Task: estimate the MACE-MPA-0 (machine-learned potential) result for AlBPSb in P3m1 (remark: without LO-TO splitting).
Answer: top zone-centre optical mode 452 1/cm

Q: What does r2SCAN give for TiNbN2 in P-3m1 (remark: without LO-TO splitting)?
A: The top zone-centre optical mode is 687 1/cm.

Q: What does MEAM (force field) give for L12 PdCu3 in Pm-3m (+1.6% biaxial strain in the (001) plane) (remark: without LO-TO splitting)?
A: The top zone-centre optical mode is 211 1/cm.

Q: What does r2SCAN give for Na4TeO5 in P-1 (remark: without LO-TO splitting)?
A: The top zone-centre optical mode is 685 1/cm.

Task: estimate the r2SCAN result for TiWAlC in P63mc (remark: without LO-TO splitting).
Answer: top zone-centre optical mode 685 1/cm

Q: What does SevenNet-l3i5 (machine-learned potential) give for orthorhombic CuIrW2 in No. 25 (remark: without LO-TO splitting)?
A: The top zone-centre optical mode is 223 1/cm.

Task: estimate the PET-OMAD-S (machine-learned potential) result for kotulskite (PdTe) in P63/mmc (at 2 GPa) (remark: without LO-TO splitting).
Answer: top zone-centre optical mode 197 1/cm

Task: estimate the PBEsol result for C in Fd-3m (-0.8% biaxial strain in the (001) plane) (remark: without LO-TO splitting).
Answer: top zone-centre optical mode 1331 1/cm
In experiments on unstrained C (diamond, Fd-3m), the highest zone-centre phonon is 1332 cm⁻¹ (single crystal, Raman).

Task: estimate the r2SCAN+rVV10 result for rhombohedral PbLiCl3 in No. 161 (remark: without LO-TO splitting).
Answer: top zone-centre optical mode 289 1/cm

Task: estimate the PBEsol result for MgZrF6 in Fm-3m (remark: without LO-TO splitting).
Answer: top zone-centre optical mode 645 1/cm

Task: estimate the PBEsol result for rhombohedral LiN3 in No. 166 (remark: without LO-TO splitting).
Answer: top zone-centre optical mode 2277 1/cm
When LiN3 (C2/m) is measured, the highest zone-centre phonon is 2092 cm⁻¹ (infrared-active asymmetric azide stretch).

Task: estimate the PET-OMAD-S (machine-learned potential) result for inverse perovskite AlSc3C (remark: without LO-TO splitting).
Answer: top zone-centre optical mode 450 1/cm

Task: estimate the LDA result for L10 AlTi (P = 15 GPa) (remark: without LO-TO splitting).
Answer: top zone-centre optical mode 381 1/cm

Q: What does PBEsol give for IrCu2Al3 in P4/mmm (remark: without LO-TO splitting)?
A: The top zone-centre optical mode is 381 1/cm.

Q: What does r2SCAN+rVV10 give for monoclinic ZrNI in No. 15 (remark: without LO-TO splitting)?
A: The top zone-centre optical mode is 657 1/cm.

Q: What does r2SCAN give for WC-type MoP (+3% isotropic strain within the (10-10) plane) (remark: without LO-TO splitting)?
A: The top zone-centre optical mode is 384 1/cm.
As measured, unstrained MoP (P-6m2) has a highest zone-centre phonon of 409 cm⁻¹ (single crystal, Raman at room temperature).